Compound, Symmetry, Theory, Remark, Result, measured
sodium indium gallium selenide Na₂InGaSe₄, #38, MACE-MPA-0 (machine-learned potential), without LO-TO splitting, highest zone-center phonon 224 cm⁻¹, -
beta-Ga2O3, C2/m, GGA-PBE, -, volume 11 Å³ per atom, "volume = 10.44 Å³/atom (273 K, diffraction)"